Computed values

According to r²SCAN+rVV10, a niobium pentoxide (100) (C2/c)/BaAgSb(0001) (P63/mmc) junction, lattice match 2 has a work per unit area to separate the interface into two free surfaces of 0.784 J/m², a shortest distance across the interface of 2.68 Å and an interface dipole Δ of 3.22 eV.
According to r2SCAN meta-GGA, Ca3Ni2 (#12) has a formation energy per atom of 0.0 eV per atom.
At the GGA-PBEsol level, CaZn3RuO6 (R-3c) shows a spin polarization near the Fermi level of -75.43 % and a maximum local spin moment of 1.432 μB.
According to r2SCAN meta-GGA, Fe3RhPd2 (#65) has a crystal density of 9.81 g/cm^3.
At the r²SCAN+D3(BJ) level, the (100) surface of CePdAl3 (I4mm) (6.4 Å film) shows a surface energy per unit area of 1.7 J/m².
At the r2SCAN meta-GGA level, Cs4TlCl5 (#79) shows a V/N of 41 A^3/atom.
At the r2SCAN meta-GGA level, NaLiS (P4/nmm) shows a hole effective mass m_h* in the (001) plane of 0.86 m_0 and a c-axis hole effective mass of 4.0 m_0.
According to r2SCAN meta-GGA, Mg3VIr4 (P4/mmm) has a resistivity–mean free path product along the worst axis of 19.0 ×10⁻¹⁶ Ω m².
At the r2SCAN meta-GGA level, CsSiBO4 (Pna21) shows a closest B–O contact distance of 1.46 Å, a closest Si–O contact distance of 1.61 Å and a closest Cs–O contact distance of 2.99 Å.
According to r²SCAN with hybrid band edges, gallium nitride with an amorphous Ge0.7Hf0.3O2 overlayer (remark: a learned potential made the glass; this method failed a lab check: barrier for electrons) has a conduction band discontinuity (Ge0.7Hf0.3O2 relative to GaN) of 1.498 eV.
According to r2SCAN meta-GGA, BaMgGa4 (P6/mmm) has an optical absorption per unit volume of a small spherical particle in water between 400 and 700 nm of 12 μm²/μm³ and an optical absorption per unit volume of a small spherical particle in water between 700 and 1350 nm of 4.9 μm²/μm³.
According to r2SCAN meta-GGA, IrGaB (Cmcm) has an average Bader volume of Ir of 17.0 Å^3, an average Bader volume of Ga of 15.1 Å^3 and an average Bader volume of B of 5.7 Å^3.
According to r2SCAN meta-GGA, RbYbSe2 (#166) (on the lattice of RbEuSe2) (remark: 4f levels left out) has a theoretical minimum vertical band gap of 3.098 eV.
At the HSE06 hybrid DFT level, La substituting for Ba in BaMg2 (P63/mmc) (1 in 12) shows a DOS within ~0.4 eV of E_F of 0.684 states/eV per atom.
According to r2SCAN meta-GGA, bonattite (CuSO4·3H2O) has a formation energy per atom of -1.1 eV per atom. Measurements on it find a formation enthalpy of -1681 kJ/mol for CuSO4(H2O)3 (298 K).
According to r2SCAN meta-GGA, Zr2Au3Zn3 (#160) has an ε_2^inter(0.5 eV) of 48, an ε_2^inter(0.75 eV) of 33, an ε_2^inter(1 eV) of 30, an ε_2^inter(1.25 eV) of 31, an ε_2^inter(1.5 eV) of 27 and an ε_2^inter(2 eV) of 17.
According to r2SCAN meta-GGA, PdAgZn4 (#65) has a palladium 4d occupation number per atom of 9.6, a centroid of the occupied Pd 4d PDOS (E_F = 0) of -3.24 eV, a silver 4d occupation number per atom of 9.9, a centroid of the occupied Ag 4d PDOS (E_F = 0) of -5.56 eV, a zinc 3d occupation number per atom of 10 and a centroid of the occupied Zn 3d PDOS (E_F = 0) of -7.78 eV.
According to r2SCAN meta-GGA, Pd2OCl2(101) surface (#141) (top layer Cl, then Pd, from the bulk band edges) has a surface electron affinity of 5.6 eV.
At the r2SCAN meta-GGA level, K3LiMgMn2Zn7InP9 (Cm) shows a maximum magnetic moment on an individual atom of 3.94 μB, a magnetic polarization J of 0.00 T and a min(E_non-FM) − E_FM of -131.4 meV per magnetic atom.
At the r2SCAN meta-GGA level, LaMg5Ge2 (#71) shows a ħω_p (intraband, unscreened) of 3.34 eV, a lowest of the three principal unscreened plasma energies of 2.11 eV, a lowest plasmon energy of 12.47 eV, a negative of the ratio of the real to the imaginary part of the permittivity at 633 nm of 0.13, a solar absorptivity of the opaque material of 40 % and a T_vis of a 10 nm film of 25 %.
According to r2SCAN meta-GGA, Y4MgS7 (#8) has an yttrium 4d occupation number per atom of 1.7, a sulfur 3p occupation number per atom of 4.9 and a S 3p-band center vs. VBM (occupied states) of -2.22 eV.
At the r²SCAN+rVV10 level, chalcopyrite LiGaTe2(101) surface shows a surface energy per unit area of 0.5 J/m².
At the r²SCAN+rVV10 level, a copper(I) bromide (100) (F-43m)/AlInP2(001) (P-4m2) [zincblende (100)] junction, lattice match 4 shows a minimum film–substrate interatomic distance of 2.16 Å.
According to r2SCAN meta-GGA, BaPdO3 (#185) has an energy above the convex hull of 0.0 meV atom⁻¹, a cohesive energy per atom of 4.60 eV per atom and a crystal density of 6.44 g/cm^3.
At the r2SCAN meta-GGA level, HfTa5Ru6 (#65) shows a hafnium 5d occupation number per atom of 2.9, a centroid of the occupied Hf 5d PDOS (E_F = 0) of -3.18 eV, a tantalum 5d occupation number per atom of 3.8, a centroid of the occupied Ta 5d PDOS (E_F = 0) of -3.46 eV, a ruthenium 4d occupation number per atom of 7.3 and a centroid of the occupied Ru 4d PDOS (E_F = 0) of -3.37 eV.
At the r2SCAN meta-GGA level, Ba3Y2Cu2PtO10 (#12) shows a principal EFG component V_zz at the Y site of -5.60 ×10²¹ V/m², an EFG asymmetry (Y) of 0.97, a principal EFG component V_zz at the Cu site of -6.38 ×10²¹ V/m², an EFG asymmetry (Cu) of 0.19, a magnitude of the Cu quadrupole coupling constant of 33.9 MHz and a highest zero-field quadrupole resonance frequency of the Cu nuclei of 17.1 MHz.
At the r²SCAN+U+rVV10 shifted to the HSE06 gap level, TlBiCo2Cl8 (#148) shows an optical absorption edge at 1 μm⁻¹ (direct transitions only) of 4.01 eV, a theoretical absorption onset relative to the band gap of 0.05 eV, an optical absorption edge at 10 μm⁻¹ (direct transitions only) of 4.20 eV, an absorption coefficient at 589 nm from direct transitions of 0.00 per μm and an ideal solar conversion efficiency of a 0.5 micron thick PV cell without phonon-assisted absorption of 0.0 %.
At the r2SCAN meta-GGA level, Ti3NbPt12 (#123) shows a DOS(E_F) of 0.54 per eV per atom.
At the SevenNet-l3i5 (machine-learned potential) level, Hf4ZrCu (#123) shows a bulk modulus of 97 GPa.
According to r2SCAN meta-GGA, Ag5PSe6 (#12) has a real dielectric function ε_1(633 nm) of 0.88 and an imaginary permittivity ε″ at 633 nm of 5.5.
At the BLYP level, Pd2Si (P-62m) shows a V/N of 15 A^3/atom. As measured, it has a volume of 13.94 Å³/atom (diffraction).
At the r²SCAN+U level, MgFeTiO4 (P41) shows a mean atomic spin moment of iron including its induced spin density of 4 μB.